Calculated properties

We ran PBE on Np3Zr3Ru4Bi2 (P4/mmm) and found that its maximum local magnetic moment is 4.32 Bohr magnetons, its magnetization is 0.58 T, its magnitude of the spin polarization at the Fermi level is 78 % and its magnetic energy difference ΔE = E_other − E_FM (lowest-energy other order) is 1 meV per magnetic atom. When BaEu2PtO5 (P4/mbm) is calculated with r²SCAN, the mass per unit volume is 8.98 g cm⁻³, the decomposition energy (negative if stable) is -23 meV per atom, the cohesive energy per atom is 5.50 eV atom⁻¹ and the density of states at the Fermi level is 0.55 per eV per atom. When CaRh2O4 (Fd-3m) (temperature: 300, grain: 20) is calculated with Boltzmann equation in PET-MAD, on a structure that the potential relaxed and DFT didn't, the isotropic average of the lattice thermal conductivity κ_l at room temperature from MLP-based BTE calculations is 18.01 W/(m K), the κ_L along the highest-κ_L direction (BTE, MLIP, 300 K) is 18.01 W/(m K), the lowest principal lattice thermal conductivity (LTC) at room temperature from a phonon BTE calculation with a machine learning potential (MLP) is 18.01 W/(m K), the max-to-min anisotropy ratio of the phonon thermal conductivity at room temperature from BTE calculations with a machine-learned force field is 1.00, the average lattice thermal conductivity without isotope scattering at room temperature from the Boltzmann transport equation with a machine-learned interatomic potential is 18.13 W/(m K) and the MLIP-predicted mean relative line width of the phonon modes at room temperature from the Peierls-Boltzmann equation is 0.7 %. When Cu ((001) plane strained biaxially by -2.4%) is calculated with PBEsol, the product of resistivity and electron mean free path in the ab plane is 6.503 10⁻¹⁶ Ω m², the ρλ product along [001] is 6.318 10⁻¹⁶ Ω m², the elastic strain energy is 7.069 meV per atom and the half-trace of the in-plane stress tensor (compression negative) is -4.540 GPa. We ran HSE06@PBE on a sheet of PbBrI (R3m) (2 layers) and found that its theoretical band gap is 3.27 eV. We ran PBE+D3(BJ) on 1T-SnS2 ((0001) plane strained biaxially by -0.5%) and found that its bulk modulus B_0 is 37 GPa. In experiments on unstrained SnS2 (P-3m1), the bulk modulus is 27.9 GPa. When LaLiC4 (#5) is calculated with r²SCAN, the mass per unit volume is 3.19 g cm⁻³ and the cohesive energy per atom is 5.86 eV atom⁻¹. We ran PET-OMat-S+D3(BJ) (machine-learned potential) on a sheet of HfZrS4 (P2/m) (3 layers) and found that its cleavage energy E_cl is 0.43 J/m². When ThLuLa2 (#164) is calculated with PBEsol, the line resistivity at 8 nm linewidth and 300 K (square cross-section) is 63.7 uOhm cm. We ran HSE06+D3 on Mn2CrHf2N5 (R3m) and found that its magnetic moment per atom is 0.00 μB per atom. When the (001) Ir2ZrMgSb2 surface (#115) is calculated with RPBE, the RPBE dissociative adsorption energy of CH4 (adjacent fragments) is 0.21 eV. We ran r2SCAN+rVV10 on Nb2V2O7F5 (P1) and found that its formation energy from the elements is -2.97 eV atom⁻¹. When Au is calculated with BLYP, the average DOS within approximately ±0.2 eV of the Fermi level is 0.306 states/eV per atom, the mean magnitude of the group velocity on the Fermi surface is 13.11 10⁵ m/s, the Hill-averaged shear modulus G_H is 6.91 GPa, the isotropic Young's modulus in the Voigt–Reuss–Hill (VRH) scheme is 20.26 GPa, the c11 is 109.3 GPa and the c12 is 98.71 GPa. As measured, it has a shear modulus of 28 GPa (fcc, polycrystal), a Young's modulus of 79 GPa, a C11 of 201.6 GPa (single crystal, 0 K) and a C12 of 163.1 GPa (fcc, 300 K). We ran r2SCAN+rVV10 on chalcopyrite-type SnZnSb2 and found that its principal EFG component V_zz at Sb is -26.06 10²¹ V/m², its asymmetry parameter of the electric field gradient at the antimony site is 0.60 and its ¹²¹Sb NQR frequency ν_2 (±3/2 ↔ ±5/2) is 96.68 MHz. We ran PBEsol on InBN2 (#115) ((110) plane strained biaxially by +1%) and found that its average volume per atom is 10.0 A^3/atom. We ran rigid-ion Morse (force field) on ZrGe3O8 (#21) ((001) plane strained biaxially by +0.5%) and found that its elastic strain energy is 0.555 meV per atom and its half-trace of the in-plane stress tensor (compression negative) is 1.576 GPa. When Ba6N2Po3 (R-3c) is calculated with r2SCAN+rVV10, the magnetic moment per atom is 0.00 μB per atom. When Rh3CaSiB (#187) is calculated with r²SCAN, the formation energy from the elements is -0.74 eV atom⁻¹. We ran PBEsol on a Zn atom occupying an Al lattice site (Zn_Al) in AlB2 (#191) (1 out of 18) and found that its substitution energy E_sub is 0.90 eV. We ran PBEsol on Heusler AlPd2Ti (#225) and found that its average volume per atom is 14.7 A^3/atom. When Na3KSe2 (#12) is calculated with PBE, the effective mass of electrons is 0.25 m_e. When o-B6Se is calculated with the RPA on formation and cohesion (on PBEsol's orbitals), the ΔE_f^RPA is -0.20 eV atom⁻¹ and the RPA atomization energy per atom is 5.24 eV atom⁻¹. We ran PBEsol on Ge3Si3N8 (#5) (under uniaxial strain of +1.6% in the [001] direction) and found that its average volume per atom is 10.5 A^3/atom. When Ba2SnSb2 (Immm) is calculated with r2SCAN+rVV10, the magnetic moment per atom is 0.00 μB per atom. We ran r2SCAN+rVV10 on Sn3Hg2S8 (#166) and found that its formation energy from the elements is -0.39 eV atom⁻¹. When villiaumite (NaF) is calculated with revPBE, the theoretical band gap is 6.14 eV. Measurements on it find a band gap of 11.5 eV (approximate value). We ran PBEsol on NaLuO2 (R-3m) and found that its direction-averaged CLTE (PBEsol, full QHA, T = 300 K) is 16.4 10⁻⁶/K and its PBEsol percentage of the other modes' thermal expansion cancelled at room temperature by phonons that stiffen on expansion is 0.0 %. When ZrCdF6 (#148) is calculated with r²SCAN, the theoretical minimum direct band gap is 7.06 eV. When Sn4Co3Ta4 (#215) is calculated with r²SCAN, the average volume per atom is 18.4 A^3/atom. We ran PBEsol on fluorite CaF2 (under an applied pressure of 20 GPa) and found that its lowest zone-center optical phonon frequency (negative if imaginary) is 367.4 1/cm, its isotropic average of the lattice thermal conductivity tensor at room temperature is 32.87 W/(m K) and its mean phonon thermal conductivity κ_ph at room temperature, excluding phonon-isotope scattering is 33.35 W/(m K). As measured, CaF2 (Fm-3m) at ambient pressure has a thermal conductivity of 9.7 W/(m K). When Ga3Co (#62) is calculated with PBE, the mass per unit volume is 7.47 g cm⁻³, the decomposition energy (negative if stable) is 51 meV per atom, the cohesive energy per atom is 3.43 eV atom⁻¹ and the density of states at the Fermi level is 0.47 per eV per atom. We ran r2SCAN, from the optical spectrum on Ni4ScB (#191) and found that its intraband plasma energy ħω_p is 3.86 eV.